Calculated properties

CaYSi4N7 [P6_3]; an estimate of Ce³⁺'s light (PBEsol ΔSCF and a learned potential's force constants, scaled to measurement); estimated Eem (Ce³⁺, 5d→4f) 2.07 eV